Compound  Space group  System  Functional  Remark  Result  expt.
C15 ScNi2  -  -  r²SCAN  -  1D u_rms(Sc) at 298 K 0.087 angstrom; 1D u_rms(Ni) at 298 K 0.076 angstrom  -
Bi4Te5S  Cm  -  r²SCAN+rVV10  -  ΔEf -0.3 eV per atom  -
BaSn3S4 (barium tin sulfide)  Pm  -  r²SCAN+rVV10  -  ∂Eg/∂p -47.5 meV/GPa; theoretical ∂Eg/∂(ln V) 1.83 eV; theoretical volume deformation potential of the minimum direct band gap 1.43 eV; bulk modulus B 38.5 GPa  -
SrFeP2O7  P21/c  -  r²SCAN+U  -  F_vib(50 K) 88 meV per atom; F_vib(100 K) 86 meV per atom; F_vib(200 K) 78 meV per atom; F_vib(298 K) 62 meV per atom; F_vib(600 K) -16 meV per atom; F_vib(1000 K) -172 meV per atom  -
α-In(IO3)3  -  300 K  r²SCAN  -  lattice thermal conductivity κL 0.93 W/(m K); kL (no isotope scattering) 0.93 W/(m K); lattice thermal conductivity of a polycrystal with 100 nm grains 0.82 W/(m K); lattice heat diffusivity 0.47 mm²/s; volumetric specific heat at constant volume 1.96 MJ/(m³ K); Cv-weighted anharmonic phonon linewidth as % of frequency 3.1  -
Rh-Be-Al compound Rh6BeAl5  P4/mmm  -  derived from r²SCAN and from the RPA on formation and cohesion (on r²SCAN's orbitals)  -  volumetric heat of formation (RPA, exothermic positive) 13.16 kJ/cm³  -
KBr2 (potassium bromide)  C2/m  (100) plane strained biaxially by +4.5%  r²SCAN  -  minimum optical phonon frequency ω_min at the Γ point (imaginary modes negative) 29.33 1/cm  -
α-BeH2  Ibam  -  r²SCAN+rVV10  -  B0 29 GPa  -
AgMn2InSe4 (silver manganese indium selenide)  I-42m  -  r²SCAN+rVV10  -  average net Bader charge per Ag atom 0.32 e; average net Bader charge per Mn atom 1.12 e; average net Bader charge per In atom 1.15 e; average net Bader charge per Se atom -0.93 e  -
tetragonal LiInO2  -  -  HSE06  -  ΔEf -1.8 eV per atom  -
HfCuGe (hafnium copper germanide)  I4/mmm  -  r²SCAN + SOC  The undoped crystal's own electrons and holes change the coefficient by 10 μV/K or more up to 10²¹ per cm³ at 300 K, up to 10²¹ at 600 K and up to 10²¹ at 900 K, and the second set's often at heavier doping and lower temperature too. Those values hang on the overlap, and on giving electrons and holes the same relaxation time. HSE06 gives these bands no gap  intrinsic electrical conductivity in the a direction divided by the relaxation time at 300 K 420 ×10¹⁸ per Ω m s; intrinsic electrical conductivity in the a direction divided by the relaxation time at 600 K 420 ×10¹⁸ per Ω m s; intrinsic electrical conductivity in the a direction divided by the relaxation time at 900 K 420 ×10¹⁸ per Ω m s; undoped conductivity σ along lattice vector c divided by scattering time τ at 300 K 300 ×10¹⁸ per Ω m s; undoped conductivity σ along lattice vector c divided by scattering time τ at 600 K 300 ×10¹⁸ per Ω m s; undoped conductivity σ along lattice vector c divided by scattering time τ at 900 K 300 ×10¹⁸ per Ω m s  -
ScCoAl3  Pnma  -  r²SCAN  -  average net Bader charge per Sc atom 1.47 e; average net Bader charge per Co atom -4.29 e; average net Bader charge per Al atom 0.94 e  -
C20H40Ag2N2O6S8  P-1  -  r²SCAN+rVV10  -  electron effective mass m* 17.00 m₀  -
Ca-Zn-Ga-Al compound CaZn2GaAl  Imm2  -  r²SCAN  -  magnitude of e²qQ/h at the Ga site 10.3 MHz; frequency of the uppermost Ga NQR line 5.32 MHz; electric field gradient Vzz at Al -1.23 ×10²¹ V/m²; (Vxx − Vyy)/Vzz at the Al site 0.33; magnitude of e²qQ/h at the Al site 4.35 MHz; frequency of the uppermost Al NQR line 1.28 MHz  -
La8As3TeSe4  R-3m  -  r²SCAN+rVV10  -  mean Bader basin volume V_Bader of La 23.5 Å^3; mean Bader basin volume V_Bader of As 35.2 Å^3; mean Bader basin volume V_Bader of Te 39.9 Å^3; mean Bader basin volume V_Bader of Se 34.0 Å^3  -
Hg3SnTe2Cl6  C2/m  -  r²SCAN+rVV10 shifted to the HSE06 gap  -  energy at which direct absorption first reaches 1 per micrometre 2.98 eV; theoretical onset energy in excess of the band gap Eg 0.31 eV; energy at which direct absorption first reaches 10 per micrometre 3.29 eV; 589 nm absorption coefficient due to k-conserving transitions 0.00 per μm; maximum theoretical PV efficiency for a 0.5-micrometer-thick absorber (direct absorption only) 4.2 %  -
In3NpBr7 (indium neptunium bromide)  Cm  -  HSE06  -  theoretical electronic band gap 1.1 eV  -
B2 LiHg  -  -  r²SCAN  -  density of states N(E) averaged over approximately EF ± 0.2 eV 0.298 states/eV per atom; average Fermi velocity 12.27 10⁵ m/s  -
BaAg3Si (barium silver silicide)  P4/nmm  -  r²SCAN  -  interband contribution to ε2 at 3 eV 7.6; interband contribution to ε2 at 5 eV 4.8  -
Rb2CaCe2Se6  C2/m  -  r²SCAN+rVV10  -  mean Bader basin volume V_Bader of Rb 29.6 Å^3; mean Bader basin volume V_Bader of Ca 14.2 Å^3; mean Bader basin volume V_Bader of Ce 19.6 Å^3; mean Bader basin volume V_Bader of Se 40.3 Å^3  -
rhombohedral InSe(0001)/tetragonal SrWO4(112) interface  -  -  r²SCAN+rVV10 with HSE06 band edges  -  VBO (InSe − SrWO4) 2.58 eV; CBO (InSe − SrWO4) -2.24 eV  -
WSSe  P-3m1  -2.4% biaxial strain parallel to (0001), zero out-of-plane strain  rev-vdW-DF2  -  theoretical electronic band gap 0.8 eV  WSSe (P3m1): optical gap = 1.9 eV (film, 1 layer, 0 K, photoluminescence)
IrPS  P213  Ir vacancy, in the growth that favours it most  r²SCAN with HSE06 band edges  further charges may be stable  defect formation energy at the valence band maximum (q = +3) 1.18 eV; defect formation energy at the valence band maximum (q = +2) 1.70 eV; defect formation energy at the valence band maximum (q = +1) 2.41 eV; defect formation energy at the valence band maximum (q = 0) 3.30 eV; defect formation energy at the valence band maximum (q = -1) 4.75 eV; defect formation energy at the valence band maximum (q = -2) 6.57 eV  -
ScNb2Ru3  P4/mmm  -  r²SCAN  -  shear modulus G 80.1 GPa; Young's modulus E 213 GPa; lateral contraction ratio ν 0.33; density ρ 9.27 g/cm³; bulk modulus B 208 GPa; Ranganathan–Ostoja-Starzewski anisotropy index 0.01  -
In2SeS2  P-3m1  holes  HSE06 + SOC  -  thermoelectric power at 600 K and a carrier density of 1e+18 cm⁻³ 779 μV/K; thermoelectric power at 600 K and a carrier density of 1e+19 cm⁻³ 582 μV/K; thermoelectric power at 600 K and a carrier density of 1e+20 cm⁻³ 384 μV/K; thermoelectric power at 600 K and a carrier density of 1e+21 cm⁻³ 195 μV/K  -
ZrTiGe (zirconium titanium germanide)  P-62m  -  PET-OMat-S (machine-learned potential)  -  volume 18 Å3/atom  -
Na2CaV4O12 (sodium calcium vanadium oxide)  P4/nbm  -  r²SCAN  -  ΔEf -2.7 eV per atom  -
BaWF8 (barium tungsten fluoride)  P-1  -  r²SCAN  -  density ρ 5.20 g/cm³; energy above the convex hull of competing phases -17 meV per atom; cohesive energy (E_coh) 5.00 eV per atom  -
alpha-quartz GeO2  P3_121  oxygen-site vacancy next to a hafnium-on-germanium substitution  HSE06  -  metastable (+2/+1) charge transition level above the VBM 3.66 eV; metastable (+2/+1) charge transition level below the CBM 1.81 eV; metastable (+1/0) charge transition level above the VBM 2.93 eV; metastable (+1/0) charge transition level below the CBM 2.54 eV  -
NaSr2CrF8 (sodium strontium chromium fluoride)  P2_1/c  -  HSE06  -  max abs(m) in Cr atomic spheres 2.41 μ_B  -
Cd3PbS2Te2  Pm  -  HSE06  -  volume 32 Å3/atom  -
AlB2-type TaB2  -  dilute Cu impurity  r²SCAN  it replaces B; with a chemical potential of -0.46 eV for the replaced atom  solution enthalpy referenced to the pure solute element 0.50 eV  -